{"compound": "Yb2O2CN2", "space_group": "P-3m1", "method": "PBEsol, harmonic", "upper edge of the PBEsol phonon spectrum [cm-1]": 2033, "largest imaginary phonon frequency from PBEsol (shown as negative, 0 if none) [cm-1]": 0, "minimum PBEsol ω_opt at Γ (< 0 if imaginary) [cm-1]": 84, "harmonic lattice specific heat at 298 K computed with the PBEsol functional [J/(mol K)]": 130.2}
{"compound": "AlIn2As3", "space_group": "Imm2", "method": "PET-OMAD-S (machine-learned potential)", "lowest optical phonon frequency at Γ (imaginary shown as negative) [cm-1]": 49.65, "mean linear expansion coefficient α at 300 K [10⁻⁶/K]": 4.861, "Gruneisen gamma at 300 K": 0.570, "constant-pressure heat capacity at 300 K [J/(mol K)]": 140.16, "S_298.15 [J/(mol K)]": 215.76}
{"compound": "rock-salt BaO", "space_group": "Fm-3m", "method": "PBEsol", "mean linear expansion coefficient α at 300 K [10⁻⁶/K]": 15.11, "Gruneisen gamma at 300 K": 1.875, "constant-pressure heat capacity at 300 K [J/(mol K)]": 48.32, "S_298.15 [J/(mol K)]": 73.70, "experimental value": "linear thermal expansion coefficient 17.8 10⁻⁶/K (mean), Grüneisen parameter 1.598 (rock salt, 296 K), heat capacity 46 J/(mol K) (rock salt, 293 K), standard entropy 70.2 J/(mol K) (298 K)"}
{"compound": "TiP2S6", "space_group": "Fdd2", "method": "a learned potential, quasi-harmonic to first order, at constant pressure, on a structure that the potential relaxed and DFT didn't", "Cp at 300 K (MLIP) [J/(mol K)]": 187.2}
{"compound": "CuTe", "space_group": "F-43m", "method": "r2SCAN+rVV10, harmonic", "ratio of the frequencies just above and just below the lowest phonon gap in r2SCAN (1 for a gapless spectrum)": 1.27, "zero-point energy (ZPE) calculated with r2SCAN [meV atom⁻¹]": 23.8, "r2SCAN vibrational entropy at 298 K [J/(mol K)]": 84.0, "experimental value": "CuTe (Pmmn): standard entropy 85.6 J/(mol K) (at 298 K, from the electromotive force of cells)"}
{"compound": "CuMgAs", "space_group": "P4/nmm", "method": "r2SCAN, harmonic, at constant volume", "harmonic heat capacity at 298 K by r2SCAN [J/(mol K)]": 70.8}
{"compound": "zinc-blende ZnS", "space_group": "F-43m", "method": "PBEsol", "mean linear expansion coefficient α at 300 K [10⁻⁶/K]": 6.717, "Gruneisen gamma at 300 K": 0.825, "constant-pressure heat capacity at 300 K [J/(mol K)]": 45.18, "S_298.15 [J/(mol K)]": 58.56, "experimental value": "linear thermal expansion coefficient 6.3 10⁻⁶/K (273 K, multispectral-grade CVD), Grüneisen parameter -0.14 (zincblende, low-temperature limit, from thermal expansion), heat capacity 46.8 J/(mol K) (sphalerite, 298 K), standard entropy 58 J/(mol K) (zinc blende, 298 K)"}
{"compound": "Rh2BaP2", "space_group": "I4/mmm", "method": "PBEsol with the coupling to phonons", "linear specific heat coefficient [mJ/(mol K²)]": 10.70, "experimental value": "Sommerfeld coefficient 9.2 mJ/(mol K²) (from 0.5 to 1.0 K, by heat capacity, on single crystals)"}
{"compound": "ZnAlRh2", "space_group": "P4/mmm", "method": "PET-OMAD-S (machine-learned potential)", "mean linear expansion coefficient α at 300 K [10⁻⁶/K]": 9.945, "Gruneisen gamma at 300 K": 1.965, "constant-pressure heat capacity at 300 K [J/(mol K)]": 93.20, "S_298.15 [J/(mol K)]": 113.08}
{"compound": "Cd2CaP2", "space_group": "P-3m1", "method": "PET-OMAD-S (machine-learned potential)", "lowest optical phonon frequency at Γ (imaginary shown as negative) [cm-1]": 74.79, "mean linear expansion coefficient α at 300 K [10⁻⁶/K]": 13.04, "linear thermal expansion coefficient perpendicular to the c axis at 300 K [10⁻⁶/K]": 17.30, "linear thermal expansion coefficient parallel to the c axis at 300 K [10⁻⁶/K]": 4.514, "Gruneisen gamma at 300 K": 1.320, "constant-pressure heat capacity at 300 K [J/(mol K)]": 118.80}
{"compound": "PtRe", "space_group": "Pmma", "method": "PET-OMAD-S (machine-learned potential)", "lowest optical phonon frequency at Γ (imaginary shown as negative) [cm-1]": 82.70, "mean linear expansion coefficient α at 300 K [10⁻⁶/K]": 6.986, "Gruneisen gamma at 300 K": 2.466, "constant-pressure heat capacity at 300 K [J/(mol K)]": 48.74, "S_298.15 [J/(mol K)]": 73.22}
{"compound": "Hf2In5", "space_group": "P4/mbm", "method": "a learned potential, harmonic, at constant volume, on a structure that the potential relaxed and DFT didn't", "harmonic heat capacity at 298 K by a learned potential [J/(mol K)]": 170.1}
{"compound": "WLi2O4", "space_group": "C2/c", "method": "a learned potential, harmonic, on a structure that the potential relaxed and DFT didn't", "upper edge divided by lower edge of the lowest-frequency gap in the phonon spectrum computed with a machine-learning force field (1 without a gap)": 1.07, "zero-point vibrational energy (ZPVE) from a machine-learning interatomic potential [meV atom⁻¹]": 74.6, "MLIP vibrational entropy S_vib at 298 K [J/(mol K)]": 121.8, "experimental value": "WLi2O4 (hexagonal, R-3): standard entropy 113 J/(mol K) (298 K)"}
{"compound": "Cu3CsS2", "space_group": "P-3m1", "system": "element: Cu", "method": "PBEsol, harmonic", "edge ratio ν_high/ν_low of the lowest-frequency vibrational band gap calculated with PBEsol (1 if no gap opens)": 1.53, "PBEsol zero-point energy [meV atom⁻¹]": 31.2, "harmonic lattice entropy at 298 K from PBEsol phonons [J/(mol K)]": 236.4, "harmonic lattice specific heat at 298 K computed with the PBEsol functional [J/(mol K)]": 138.0, "phonon band centre of the Cu sublattice (DFT-PBEsol) [cm-1]": 141, "1D u_rms (Cu, 298 K, PBEsol) [angstrom]": 0.156}
{"compound": "Pt3V2", "space_group": "I4/mmm", "system": "element: Pt", "method": "PET-OMat, harmonic (on a structure that the potential relaxed and DFT didn't)", "upper edge divided by lower edge of the lowest-frequency gap in the phonon spectrum computed with a machine-learning force field (1 without a gap)": 1, "zero-point vibrational energy (ZPVE) from a machine-learning interatomic potential [meV atom⁻¹]": 29.7, "MLIP vibrational entropy S_vib at 298 K [J/(mol K)]": 170.0, "harmonic heat capacity at 298 K by a learned potential [J/(mol K)]": 118.0, "centroid of the Pt partial VDOS from a machine-learned force field (MLFF) [cm-1]": 125, "rms displacement of Pt along one axis at 298 K from a machine-learned potential [angstrom]": 0.059}
{"compound": "VHf2B6", "space_group": "R-3m", "method": "PET-OMAD-S (machine-learned potential)", "mean linear expansion coefficient α at 300 K [10⁻⁶/K]": 6.741, "Gruneisen gamma at 300 K": 1.631, "constant-pressure heat capacity at 300 K [J/(mol K)]": 146.79, "S_298.15 [J/(mol K)]": 122.13}